DFT results

Y₂CuGa₃ (P3m1); r²SCAN; ρ_a(300 K) 24 micro-ohm cm; resistivity parallel to c at 300 K 100 micro-ohm cm
dhcp Cu; r²SCAN; ρ_a(300 K) 2.0 micro-ohm cm; resistivity parallel to c at 300 K 1.9 micro-ohm cm; vs experimental value: Cu (Fm-3m): resistivity 1.72 μΩ cm (bulk); Cu (fcc, Fm-3m): resistivity 1.72 μΩ cm (293 K)
TiP (P6₃/mmc); r²SCAN; ρ_a(300 K) 24 micro-ohm cm; resistivity parallel to c at 300 K 36 micro-ohm cm
Sc₂PdCuGa₄ (Amm2); r²SCAN; ρ_a(300 K) 50 micro-ohm cm; electrical resistivity along the b axis at 300 K 22 micro-ohm cm; resistivity parallel to c at 300 K 25 micro-ohm cm
Y4Mg3In (R-3m); r²SCAN; ρ_a(300 K) 48 micro-ohm cm; resistivity parallel to c at 300 K 48 micro-ohm cm
CrPd₅ (P-62m); PBEsol; ρ_a(300 K) 47 micro-ohm cm; resistivity parallel to c at 300 K 150 micro-ohm cm
LuNi₂B₂C (I4/mmm); r²SCAN; ρ_a(300 K) 41 micro-ohm cm; resistivity parallel to c at 300 K 43 micro-ohm cm; vs experimental value: resistivity 46.8 μΩ cm (single crystal, in the basal plane, 295 K, in-plane resistivity), resistivity 36 μΩ cm (single crystal, 300 K, dc transport)
ThPd₂Si₂ (I4/mmm); r²SCAN; ρ_a(300 K) 25 micro-ohm cm; resistivity parallel to c at 300 K 12 micro-ohm cm
In2Te (P-3m1); PBEsol + SOC; ρ_a(300 K) 30 micro-ohm cm; resistivity parallel to c at 300 K 23 micro-ohm cm
Mo2GaC MAX phase (P63/mmc); r²SCAN; ρ_a(300 K) 25 micro-ohm cm; resistivity parallel to c at 300 K 74 micro-ohm cm
EuAuP (P6₃/mmc); PBEsol; ρ_a(300 K) 37 micro-ohm cm; resistivity parallel to c at 300 K 140 micro-ohm cm
C40 TaGe₂; PBEsol + SOC; ρ_a(300 K) 41 micro-ohm cm; resistivity parallel to c at 300 K 38 micro-ohm cm; vs experimental value: resistivity 70.5 μΩ cm (298 K)